First-principles data

Formula; Space group; System; observed; Functional; Remark; Highest zone-center phonon [cm⁻¹]
trigonal Hf2VCN2; #156; -; -; PET-MAD-S 1.6 (machine-learned potential); without LO-TO splitting; 642
tetragonal SrRu2P2; #139; -; -; PET-OMAD-S (machine-learned potential); without LO-TO splitting; 380
rhombohedral ordered Sc0.25In0.25Al0.5N; #160; -; -; PBEsol; without LO-TO splitting; 708
rhombohedral CsLuS2; #166; -; -; PBEsol; without LO-TO splitting; 279
rhombohedral TlGaPAs; #160; -; -; PBEsol; without LO-TO splitting; 331
hexagonal ordered Mg0.5Zn0.5O; #187; -; -; PBEsol; without LO-TO splitting; 506
macedonite (PbTiO3); -; at 8 GPa; PbTiO3 (tetragonal, P4mm) at ambient pressure: highest zone-centre phonon 794 cm⁻¹ (single crystal, A1(LO3) mode, Raman); PBEsol; without LO-TO splitting; 593
AgAlO2; P63/mmc; -; AgAlO2 (3-layer polytype, R-3m): highest zone-centre phonon 711 cm⁻¹ (powder, Raman); PBEsol; without LO-TO splitting; 782
ordered In0.5Ga0.5S; -; 2D sheet, on the lattice of InGaSe2; -; PET-OMat-S (machine-learned potential); without LO-TO splitting; 273
cubic HfPtSi; #216; -; -; PET-OMAD-S (machine-learned potential); without LO-TO splitting; 266
monoclinic Na3NbO4; #12; -; -; r2SCAN; without LO-TO splitting; 702
Cs2BiReO6; R3m; -; -; r2SCAN; without LO-TO splitting; 897
monoclinic ordered Zr0.5Ti0.5Se2; #13; -; -; r2SCAN+rVV10; without LO-TO splitting; 286
tetragonal NbW2; #139; -; -; PET-OMAD-S (machine-learned potential); without LO-TO splitting; 227
rhombohedral ScSn3Cl9; #148; -; -; r2SCAN+rVV10; without LO-TO splitting; 314
cubic KTaO3; -; at 4 GPa; KTaO3 (Pm-3m) at ambient pressure: highest zone-centre phonon 546 cm⁻¹ (single crystal, 300 K, hyper-Raman scattering); PBEsol; without LO-TO splitting; 560
cubic Ti3AlC; #221; -; -; PBEsol; without LO-TO splitting; 709
AlB2-type VB2; #191; -; -; PET-OMAD-S (machine-learned potential); without LO-TO splitting; 932
tetragonal RbSn2Cl5; #140; -; -; r2SCAN+rVV10; without LO-TO splitting; 256
Cs3Sb2I9; R3m; -; Cs3Sb2I9 (layered polymorph, P-3m1): highest zone-centre phonon 166.3 cm⁻¹ (powder, 300 K, Raman spectroscopy); r2SCAN+rVV10; without LO-TO splitting; 171
tetragonal InAl2P2As; #119; -; -; GFN1-xTB (tight binding); without LO-TO splitting; 389
Cu2Te; Fm-3m; -; -; HSE06; without LO-TO splitting; 106
rhombohedral PbSnSSe; #160; -; -; PBEsol; without LO-TO splitting; 185
tetragonal NaZnAs; #129; -; -; PBEsol; without LO-TO splitting; 226